DFT results

At the PET-OMat, Reuss's bound at 300 K, on a structure that the potential relaxed and DFT didn't level, NaCl-type calcium monotelluride shows a bulk modulus of 34 GPa. When it is measured, the bulk modulus is 42 GPa (powder).
At the r2SCAN level, Sr2CuTeS5 (Cmc2_1) shows a calculated energy gap of 0.1 eV.
At the LDA level, the (100) surface of BaSr4Ca8 (C2/m) (6.3 Å film) shows a D(E) averaged from about 0.2 eV below to about 0.2 eV above E_F of 0.909 states/eV per atom.
At the r2SCAN level, La2Ag2Sn (P4/mbm) shows a tin electric field gradient (V_zz) of -9.16 ×10²¹ V/m² and an electric field gradient asymmetry η at the tin nucleus of 0.00.